First-principles data

Crystal, Symmetry, System, Functional, Remark, Result, expt.
La3Ge2Si2, C2/m, -, r2SCAN, -, perceptual lightness L* 75; a* coordinate in CIELAB color space 2; yellowness (b*) 2; C*ab 3, -
Cu3GeO4, I-42m, -, r²SCAN+U, -, DOS at EF 0.18 per eV per atom, -
SrAlON, Pca2_1, -, r2SCAN, signs depend on the cell's orientation, second-order nonlinear coefficient d33 3.57 pm/V; second-order nonlinear coefficient d32 -1.37 pm/V; second-order nonlinear coefficient d31 -0.82 pm/V, -
CaCu2Si2, I4/mmm, (112) surface, the study of adsorption in BEEF-vdW (on RPBE's structures), -, Bayesian error estimate for the COOH adsorption energy (BEEF-vdW) 0.22 eV; BEEF-vdW ensemble standard deviation of E_ads(COOH) − E_ads(HCOO) 0.11 eV; Bayesian error estimate for the HCOO adsorption energy (BEEF-vdW) 0.29 eV, -
Ca2Mg2As3, C2/m, -, r2SCAN, -, elastic modulus c11 99.8 GPa; elastic modulus c12 25.2 GPa; elastic modulus c13 22.8 GPa; elastic modulus c22 110 GPa; elastic modulus c23 30.9 GPa; elastic modulus c33 106 GPa, -
CsIn3, I-4m2, -, r2SCAN, -, 1D u_rms(Cs) at 298 K 0.181 Å; 1D u_rms(In) at 298 K 0.140 Å, -
tetragonal copper manganese arsenide, P4/nmm, -, r2SCAN, -, percentage lattice strain Δa/a at 1% volume dilatation 0.44; axial strain εc (%) at a volume strain of 1% 0.12, -
C3H6O2, Pnma, -, HSE06, -, calculated Eg (direct) 5.67 eV; calculated band gap in the presence of spin-orbit coupling 5.65 eV, -
C12H18O5, Pc, -, r²SCAN+rVV10 shifted to the HSE06 gap, -, refractive index n (λ → ∞) 1.60; high-frequency dielectric constant ε∞ 2.57; refractive index n (λ = 589 nm) 1.62; birefringence in the long-wavelength limit 0.083; double refraction for 589 nm light 0.090; reciprocal dispersive power 53, -
hexagonal molybdenum disilicide, -, +2.4% biaxial strain in the (10-10) plane, BEEF-vdW, -, frequency of the lowest Γ-point optical mode (negative values denote imaginary frequencies) 186.6 1/cm, -
RbTmP4O12, P21/c, Rb vacancy, r²SCAN with HSE06 band edges, further charges may be stable, number of unpaired spins in charge state 0 1; number of unpaired spins in charge state -1 0.00, -
Li8OsO6, P-1, -, r2SCAN, -, electron occupation of the 5d subshell per osmium atom 5.8; DOS-weighted average of E − E_VBM over occupied Os 5d states -3.93 eV; electron occupation of the 2p subshell per oxygen atom 5.3; DOS-weighted average of E − E_VBM over occupied O 2p states -4.45 eV, -
mercury sulfide, P6_3/mmc, -, HSE06, -, calculated Eg^dir 0.408 eV, HgS (P3121): band gap = 2.1 eV (red form)
Ti3Zn, Pm-3m, -, r2SCAN, -, ratio of absorption cross-section to particle volume for a small sphere suspended in water at wavelengths of 400 to 700 nm 15 μm²/μm³; ratio of absorption cross-section to particle volume for a small sphere suspended in water at wavelengths of 700 to 1350 nm 4.3 μm²/μm³, -
KCa2ReN4, Pmn2_1, -, r2SCAN, -, energy above hull (E_hull) 0.0 meV atom⁻¹; cohesive energy (E_coh) 4.88 eV per atom; density 4.28 g cm⁻³; spin-orbit-corrected formation energy per atom -0.910 eV per atom, -
Sr2CuFeO3S, P4/nmm, -, PBEsol, -, electronic density of states near the Fermi level (within about 0.4 eV) 0.363 states/eV per atom; degree of spin polarisation around EF -69.00 %; maximum spin magnetic moment on a single atom 3.394 μ_B, "ordered moment = 3.42 μB (for Fe, 1.5 K, neutron powder diffraction)"
barium hexafluoroarsenate, P1, -, r²SCAN+rVV10, -, in-plane electron mass 0.97 m_0; m*_DOS (electrons) 0.94 m_0; effective density of states for electrons at T = 300 K 2.3e+19 cm⁻³; CB1–CB2 separation 0.68 eV; hole effective mass 45 m_0; hole density-of-states effective mass 32 m_0, -
α-Ga (111) on top of rhombohedral LaCuO2 (11-20), -, -, r²SCAN+rVV10 with HSE06 band edges, this method failed a lab check: a barrier's change between two metals on one substrate, n-type barrier height 1.27 eV; p-type barrier height 2.54 eV, -
Zn3Ga2Al2, P-1, -, r2SCAN, -, DOS at EF 0.32 per eV per atom, -
perovskite NaSbO3, Pnma, at 600 K, r2SCAN, -, cubic anharmonic force as a percentage of the harmonic force at classical thermal displacements 21; four-phonon scattering as a percentage of all scattering of heat-carrying phonons 19; coherence contribution to lattice thermal conductivity in percent 19, -
Ag3VSe2S2, Cmm2, at 300 K, r²SCAN+rVV10, -, Λ_median of heat-carrying phonons 33 nm; thermal-conductivity-weighted median phonon group velocity 1.5 km/s; median lifetime of the phonons responsible for heat conduction 21 ps, -
RaCuAmS3, Cmcm, -, r2SCAN, -, absolute local spin moment on Am including SOC 5.67 μ_B; total spin magnetic moment with spin-orbit coupling 5.85 μB per formula unit, -
Mg2ZnN2, C2/m, at 600 K, r2SCAN, -, "κL 4.3 W/m-K; κ_lat without phonon-isotope scattering 4.3 W/m-K; lattice thermal conductivity including grain-boundary scattering (100 nm grains) 3.0 W/m-K; lattice heat diffusivity 1.5 mm²/s; heat capacity at constant volume (Cv) 2.90 MJ/(m³ K); anharmonic linewidth/frequency (heat-capacity-weighted, %) 5.3", -
CuNiF4, P2_1/c, -, r²SCAN+U, -, formation enthalpy -2.09 eV per atom, -